lead thulium copper selenide PbTmCuSe<sub>3</sub> [Pnma, orthorhombic] / r2SCAN meta-GGA (remark: 4f levels left out) / energy above the hull (EAH): 0.0 meV per atom / theoretical density: 7.87 g/cm³ / SOC-corrected formation energy: -1.146 eV atom⁻¹; vs measured: PbTmCuSe3 (orthorhombic): density 7.931 g/cm³ (X-ray)
cerium uranium nitride Ce<sub>3</sub>UN<sub>6</sub> [R-3, rhombohedral] / r2SCAN meta-GGA / VB1–VB2 splitting: 0.00 eV
zirconium chromium phosphide ZrCrP [I4/mmm, tetragonal] / r2SCAN meta-GGA / interband imaginary permittivity ε″ at 0.5 eV: 44 / interband imaginary permittivity ε″ at 0.75 eV: 29 / interband imaginary permittivity ε″ at 1 eV: 24 / interband imaginary permittivity ε″ at 1.25 eV: 24 / interband imaginary permittivity ε″ at 1.5 eV: 23 / interband imaginary permittivity ε″ at 2 eV: 25
beta-Ag<sub>2</sub>CdI<sub>4</sub> [I-42m, tetragonal] / r²SCAN+rVV10 / shear modulus μ: 5.2 GPa / Young's modulus: 14.2 GPa / Poisson's ratio: 0.37 / theoretical density: 5.41 g/cm³ / B: 18.1 GPa / elastic anisotropy index Aᵁ: 1.5
RbK3Cr2O8 [P-3m1] / r²SCAN+SOC / valence-band spin-splitting energy: 0.00 meV / α (VB spin splitting): 0.00 eV Å / CB spin splitting: 0.00 meV / k-linear conduction-band spin-splitting coefficient: 0.00 eV Å
Ga<sub>3</sub>BiSe<sub>4</sub>Te<sub>2</sub> [Cm, monoclinic] / rVV10 (remark: without LO-TO splitting) / maximum zone-center phonon frequency (no LO-TO splitting): 258 1/cm
WSi2N4 on GaSe / r²SCAN+rVV10 with HSE06 band edges / CBO (WSi<sub>2</sub>N<sub>4</sub> − GaSe): 0.373 eV
platinum zirconium oxide Pt<sub>2</sub>Zr<sub>2</sub>O [P4/mmm, tetragonal] / r2SCAN meta-GGA / calculated electronic band gap: 0.00 eV
sodium zinc indium fluoride Na<sub>2</sub>ZnInF<sub>8</sub> [P2/m, monoclinic] / r2SCAN meta-GGA / energy above the hull (EAH): 40 meV per atom / cohesive energy (E<sub>coh</sub>): 3.66 eV atom⁻¹ / theoretical density: 3.91 g/cm³
4H-SiC–a-GaTaO<sub>4</sub> interface / r2SCAN meta-GGA (remark: a learned potential made the glass) / density of the dielectric: 5.92 g/cm³ / optical dielectric constant of the insulator: 3.50
In<sub>2</sub>Ga<sub>2</sub>PSb<sub>3</sub> [R3m, rhombohedral] / r2SCAN meta-GGA / calculated electronic band gap: 0.00 eV
barium nickel oxide Ba<sub>2</sub>NiO<sub>4</sub> [I4/mmm, tetragonal], (110) surface, half a layer of O termination above Ba<sub>2</sub>NiO<sub>2</sub> / r2SCAN meta-GGA / O surface-atom displacement along the outward normal, referenced to the slab center: -0.26 Å
sodium dysprosium selenide NaDySe<sub>2</sub> [R-3m, rhombohedral] / r²SCAN+rVV10 (remark: 4f moments left out) / magnetic moment: 0.00 μB/atom
Ca2MgWO6 [P21/c] / the study of doping limits (r²SCAN, against HSE06's band edges) / n-type Fermi-level pinning position below the conduction band edge: 0.05 eV / p-type doping limit above the VBM: 1.73 eV
V<sub>4</sub>CoRh<sub>4</sub> intermetallic [I4/mmm, tetragonal] / r2SCAN meta-GGA / interband imaginary permittivity ε″ at 3 eV: 30 / interband imaginary permittivity ε″ at 5 eV: 8.2
SrYPt<sub>2</sub>Ga<sub>2</sub> intermetallic [P-3m1, trigonal] / AM05 / volume per atom: 21.4 Å3/atom
titanium vanadium oxide Ti<sub>15</sub>VO<sub>24</sub> [P1, triclinic] / r²SCAN+U / bulk modulus: 194 GPa
A15 Mo<sub>3</sub>Si / r²SCAN0 / cell length a: 4.844 Å; vs measured: a = 4.89 Å
Sc<sub>3</sub>SiSe<sub>2</sub> [C2/c, monoclinic] / HSE06 hybrid DFT / calculated electronic band gap: 0.00 eV
KY2AgO4 [P-3m1] / r2SCAN meta-GGA / formation energy per atom: -2.75 eV atom⁻¹
film of cadmium on zinc sulfide (001) / r2SCAN meta-GGA / interface energy per unit area: 0.20 J m⁻²
CaMn(HAsO4)2·2H2O [P-1] / r²SCAN+U+rVV10 / volume per atom: 10.7 Å3/atom
potassium antimonide (10-10) covered by Ge<sub>4</sub>As<sub>2</sub>Te<sub>7</sub> (0001) / r²SCAN+rVV10 / ideal work of separation: 0.334 J m⁻² / shortest film–substrate distance: 3.36 Å / interface dipole: 1.82 eV
mercury lead tin telluride HgPb<sub>2</sub>Sn<sub>2</sub>Te<sub>5</sub> [Imm2, orthorhombic] / HISS / volume per atom: 32.6 Å3/atom
C2H8N10O2 [P21/c] / r²SCAN+rVV10 / energy above the hull (EAH): 330 meV per atom / cohesive energy (E<sub>coh</sub>): 4.09 eV atom⁻¹ / theoretical density: 1.86 g/cm³
Y<sub>8</sub>MgNi<sub>2</sub>Al intermetallic [Imm2, orthorhombic] / r2SCAN meta-GGA / electron count per formula unit in the interstitial region: 0.21
silver molybdenum oxide Ag<sub>2</sub>Mo<sub>2</sub>O<sub>7</sub> [P-1, triclinic], niobium incorporated on the molybdenum sublattice (Nb<sub>Mo</sub>), 2i position, fractional coordinates 0.24, 0.73, 0.04 / HSE06 hybrid DFT / (0/-) thermodynamic transition level above the valence band edge: 0.62 eV / (0/-) thermodynamic transition level below the conduction band edge: 2.47 eV
scandium hafnium vanadium oxide ScHfV<sub>2</sub>O<sub>6</sub> [P1, triclinic] / r²SCAN+U / largest sphere-integrated spin magnetic moment: 2.09 μ_B
Cu(SCN)<sub>2</sub> [P-1, triclinic] / r²SCAN+rVV10 / C45: -0.8 GPa / C46: 2.0 GPa / C56: -1.3 GPa
CaCoSn<sub>2</sub> intermetallic [Cmcm, orthorhombic] / r2SCAN meta-GGA / C11: 134 GPa / C12: 28.1 GPa / C13: 63.6 GPa / C22: 89.1 GPa / C23: 22.1 GPa / C33: 104 GPa
ordered Mg<sub>0.25</sub>Hg<sub>0.75</sub>Te [Pmn2<sub>1</sub>, orthorhombic] / r²SCAN+rVV10 shifted to the HSE06 gap / calculated optical absorption onset relative to E<sub>g</sub>: 0.06 eV / absorption threshold for vertical transitions at α = 10 μm⁻¹: 2.26 eV / direct absorption coefficient at 589 nm: 8.6 per μm / η<sub>max</sub> of an ideal 0.5 μm thick solar cell (direct transitions only): 25.4 %
TaI<sub>2</sub>Cl<sub>2</sub> [Immm, orthorhombic] / r²SCAN+SOC / valence-band spin-splitting energy: 0.00 meV / α (VB spin splitting): 0.00 eV Å / CB spin splitting: 0.00 meV / k-linear conduction-band spin-splitting coefficient: 0.00 eV Å